First-principles data

[r²SCAN] hexagonal Hf4BiAsP2 (P-6m2): compression modulus = 132 GPa
[r²SCAN] tetragonal PdPtSn4 (P4/mmm): compression modulus = 99 GPa
[r²SCAN] tetragonal GdCoRuGe2 (I-4m2): compression modulus = 139 GPa
[r²SCAN] Ta3Se4 (P63/m): compression modulus = 84 GPa
[r2SCAN+rVV10] Hf2Te3 (R-3): compression modulus = 62 GPa
[r²SCAN] Y3Ni6Si2 (Im-3m): compression modulus = 129 GPa
[HSE] cubic Hf2TiAl (Fm-3m) (remark: doubtful): compression modulus = 115 GPa
[r²SCAN] tetragonal Sc5Bi4S (I4/mmm), on the lattice of Sc5Sb4S: compression modulus = 84 GPa
[r²SCAN] monoclinic AgMg5S6 (C2/m): compression modulus = 78 GPa
[r2SCAN+rVV10, Reuss's bound, as under hydrostatic pressure] mullite-type BiMn2O5: compression modulus = 149 GPa [expt.: bulk modulus = 138 GPa (synchrotron powder XRD in diamond anvil cell)]
[PET-MAD-S 1.6 (machine-learned potential)] tetragonal ordered Cd2Se0.5S0.5Po (I-4): compression modulus = 43 GPa
[r2SCAN+U] monoclinic Ti3V2O9 (C2/c): compression modulus = 219 GPa
[r²SCAN] BaMg4Au2 (P42/mnm): compression modulus = 50 GPa
[r²SCAN] orthorhombic Fe4AlGe (Pmc21): compression modulus = 150 GPa
[r²SCAN] tetragonal Fe2NiInN (P4/mmm): compression modulus = 166 GPa
[r2SCAN+U] triclinic SrV2(PO4)2F2 (P1): compression modulus = 77 GPa
[EAM (force field)] Ag2Cu3 (C2/m): compression modulus = 111 GPa
[r²SCAN] monoclinic Ca2MgPt2In3 (Cm): compression modulus = 69 GPa
[GGA-PBEsol] orthorhombic TiRuNiZn (Pmmm): compression modulus = 202 GPa
[r²SCAN] Ni3In2S2 (R-3m): compression modulus = 86 GPa
[r²SCAN] tetragonal Ti2VFe (P4/mmm): compression modulus = 147 GPa
[r²SCAN] tetragonal Sc3S4 (I4/mmm): compression modulus = 89 GPa
[SG4] TiVMoCu (F-43m): compression modulus = 187 GPa
[GGA-PBEsol] orthorhombic Hf2Zr2CN3 (Pmm2): compression modulus = 268 GPa
[r²SCAN] monoclinic Ba2Mg2(PO4)2(SeO3) (P21/c): compression modulus = 45 GPa
[r²SCAN] monoclinic Sc5Hf2N7 (C2/m): compression modulus = 233 GPa
[GGA-PBEsol] Hg2Cd2Se2TeS (P1): compression modulus = 50 GPa
[r²SCAN] monoclinic La3NiC4 (C2/m): compression modulus = 91 GPa
[r2SCAN+U] MnHfF6 (R-3): compression modulus = 8 GPa
[r²SCAN] scheelite-type calcium molybdenum oxide: compression modulus = 85 GPa [expt.: bulk modulus = 81 GPa (powellite, single crystal, 298 K, adiabatic)]
[r²SCAN] rhombohedral Sc2MgZrRh4 (R-3m): compression modulus = 152 GPa
[optB86b-vdW] matlockite-type barium chlorofluoride (P4/nmm): compression modulus = 48 GPa [expt.: bulk modulus = 62 GPa]